r2SCAN meta-GGA run on Sc8CO3N3 in R-3m, No. 166 finished: electrons per atom (filled shells, N 2p) = 4.2, band centre from the Fermi level (filled shells, N 2p) = -4.30 eV
r2SCAN+rVV10 run on cadmium selenide (110) [F-43m] on BaHfN2(001) [P4/nmm] finished: work of separation = 0.741 J/m², shortest distance across = 2.16 Å, interface dipole = 2.52 eV
HSE06 + SOC run on Ag2HgSnTeS3 in Cm, No. 8, holes finished: Seebeck coefficient at 900 K (doping 1e+18 per cm³) = -2 μV/K, Seebeck coefficient at 900 K (doping 1e+19 per cm³) = 478 μV/K, Seebeck coefficient at 900 K (doping 1e+20 per cm³) = 312 μV/K, Seebeck coefficient at 900 K (doping 1e+21 per cm³) = 127 μV/K
r2SCAN+U run on Sr2VMoO6 in I4/mmm, No. 139 finished: nearest neighbours (Mo–O) = 1.92 Å, nearest neighbours (V–O) = 1.95 Å, nearest neighbours (Sr–O) = 2.78 Å
r2SCAN meta-GGA run on SrCu5Si2 in Immm, No. 71 finished: interband ε2 (3 eV) = 7.6, interband ε2 (5 eV) = 6.6
PET-MAD-S 1.6 (machine-learned potential) run on AgAuCuTaTe4 in P222, No. 16 finished: lowest optical phonon at the zone centre (negative if imaginary) = 36.23 cm⁻¹
r2SCAN meta-GGA run on TiRuSi in Pnma, No. 62, -1.5% biaxial strain in the (001) plane finished: volume = 14.3 Å³/atom; vs experimental value: unstrained TiRuSi (Ima2): volume 14.16 Å³/atom (diffraction)
r2SCAN meta-GGA run on Mn5Ge in Cmmm finished: bulk modulus = 73 GPa